Computed values

crystal, symmetry, system, method, remark, formation energy from the elements [eV per atom], experiment
TmPO4, I41/amd, -, HSE, -, -3.21, "formation enthalpy -1965 kJ/mol (powder, 298.15 K, oxide-melt solution calorimetry)"
Zr₃RhO, Cmcm, -, r²SCAN, -, -1.55, -
TlInCuCl₂Br₂, Cmcm, -, r²SCAN, doubtful: it includes the strain energy of another functional's geometry, -0.85, -
In₂GaP₃, R3, -, r²SCAN, -, -0.40, -
SrCu₄Ag, F-43m, -, r²SCAN, -, 0.00, -
KNa₂Au₃Bi₂, R-3m, spin polarization neglected, r²SCAN+rVV10, -, -0.36, -
Sr₂SnS₃F₂, Pnma, -, OFR2, -, -2.25, -
Zn₂Nb₂Se₅, P-3m1, -, r²SCAN+rVV10, -, -0.76, -
C₁₁H₁₇NO₃, P1, -, r²SCAN+rVV10, -, -0.25, -
KAgZnTe₂, Pnma, -, r²SCAN+rVV10, -, -0.64, -
LaNiBC, P4₁, -, GGA-PBE, -, -0.35, -
K₃Y₃PaS₈, R-3m, -, r²SCAN+rVV10, -, -2.13, -
Ge2Bi2Se5, Cm, -, BLYP, doubtful: it includes the strain energy of another functional's geometry, -0.21, -
Ruddlesden–Popper Sr₃Ru₂O₇, I4/mmm, -, r²SCAN, -, -2.23, -
BaCo2Ge, P63/mmc, -, SevenNet-l3i5 (machine-learned potential), -, -0.28, -
BiAlPAs, Pmm2, -, GGA-PBEsol, -, 0.00, -